Simulation summary

## tetragonal MgMoO [P4/nmm, tetragonal]
PET-MAD, harmonic, on a structure that the potential relaxed and DFT didn't results
frequency of the softest zone-centre optic mode with a machine-learning interatomic potential (negative when imaginary): 15 cm-1
maximum phonon frequency at Γ from a machine-learned interatomic potential (no NAC): 762 cm-1
MLIP-predicted frequency of the softest cell-doubling mode (negative for an unstable mode): 7 cm-1
MLIP minimum phonon frequency ω_min (negative if imaginary, otherwise 0): 0 cm-1
highest phonon frequency from a machine-learned interatomic potential: 762 cm-1
MLIP-predicted mean phonon wavenumber: 304 cm-1

## orthorhombic Zr2Te [Pnma, orthorhombic], element: Te
a learned potential, harmonic, on a structure that the potential relaxed and DFT didn't results
frequency of the softest zone-centre optic mode with a machine-learning interatomic potential (negative when imaginary): 42 cm-1
maximum phonon frequency at Γ from a machine-learned interatomic potential (no NAC): 236 cm-1
MLIP-predicted frequency of the softest cell-doubling mode (negative for an unstable mode): 22 cm-1
MLIP minimum phonon frequency ω_min (negative if imaginary, otherwise 0): 0 cm-1
highest phonon frequency from a machine-learned interatomic potential: 242 cm-1
MLIP-predicted mean phonon wavenumber: 151 cm-1

## rhombohedral Na2LiAlF6 [R-3, rhombohedral]
a learned potential, harmonic, on a structure that the potential relaxed and DFT didn't results
frequency of the softest zone-centre optic mode with a machine-learning interatomic potential (negative when imaginary): -28 cm-1
maximum phonon frequency at Γ from a machine-learned interatomic potential (no NAC): 616 cm-1
MLIP-predicted frequency of the softest cell-doubling mode (negative for an unstable mode): 32 cm-1
MLIP minimum phonon frequency ω_min (negative if imaginary, otherwise 0): -28 cm-1
highest phonon frequency from a machine-learned interatomic potential: 708 cm-1

## monoclinic La2MgNiO5 [P21/m, monoclinic]
PET-OMat, harmonic, on a structure that the potential relaxed and DFT didn't results
frequency of the softest zone-centre optic mode with a machine-learning interatomic potential (negative when imaginary): 24 cm-1
maximum phonon frequency at Γ from a machine-learned interatomic potential (no NAC): 581 cm-1
MLIP-predicted frequency of the softest cell-doubling mode (negative for an unstable mode): 5 cm-1
highest phonon frequency from a machine-learned interatomic potential: 615 cm-1

## Ir3BSb [P-1]
PET-MAD, harmonic, on a structure that the potential relaxed and DFT didn't results
frequency of the softest zone-centre optic mode with a machine-learning interatomic potential (negative when imaginary): 25 cm-1
maximum phonon frequency at Γ from a machine-learned interatomic potential (no NAC): 715 cm-1
MLIP-predicted frequency of the softest cell-doubling mode (negative for an unstable mode): 10 cm-1
MLIP minimum phonon frequency ω_min (negative if imaginary, otherwise 0): 0 cm-1
highest phonon frequency from a machine-learned interatomic potential: 715 cm-1
MLIP-predicted mean phonon wavenumber: 224 cm-1

## monoclinic Pt2Au2ZrO5 [Pm, monoclinic]
PET-MAD, harmonic, on a structure that the potential relaxed and DFT didn't results
frequency of the softest zone-centre optic mode with a machine-learning interatomic potential (negative when imaginary): 9 cm-1
maximum phonon frequency at Γ from a machine-learned interatomic potential (no NAC): 798 cm-1
MLIP-predicted frequency of the softest cell-doubling mode (negative for an unstable mode): -30 cm-1
MLIP minimum phonon frequency ω_min (negative if imaginary, otherwise 0): -30 cm-1
highest phonon frequency from a machine-learned interatomic potential: 810 cm-1

## cubic SiO2 [I-43m, cubic]
a learned potential, harmonic, on a structure that the potential relaxed and DFT didn't results
frequency of the softest zone-centre optic mode with a machine-learning interatomic potential (negative when imaginary): 92 cm-1
maximum phonon frequency at Γ from a machine-learned interatomic potential (no NAC): 1225 cm-1
MLIP-predicted frequency of the softest cell-doubling mode (negative for an unstable mode): 56 cm-1
MLIP minimum phonon frequency ω_min (negative if imaginary, otherwise 0): 0 cm-1
highest phonon frequency from a machine-learned interatomic potential: 1250 cm-1
MLIP-predicted mean phonon wavenumber: 574 cm-1
experiment: SiO2 (rutile (stishovite), P42/mnm): highest zone-centre phonon = 967 cm⁻¹ (Raman scattering)

## tetragonal FeP3N6 [P43212, tetragonal]
PET-OMat, harmonic, on a structure that the potential relaxed and DFT didn't results
frequency of the softest zone-centre optic mode with a machine-learning interatomic potential (negative when imaginary): 85 cm-1
maximum phonon frequency at Γ from a machine-learned interatomic potential (no NAC): 1118 cm-1
MLIP-predicted frequency of the softest cell-doubling mode (negative for an unstable mode): 44 cm-1
MLIP minimum phonon frequency ω_min (negative if imaginary, otherwise 0): 0 cm-1
highest phonon frequency from a machine-learned interatomic potential: 1123 cm-1
MLIP-predicted mean phonon wavenumber: 567 cm-1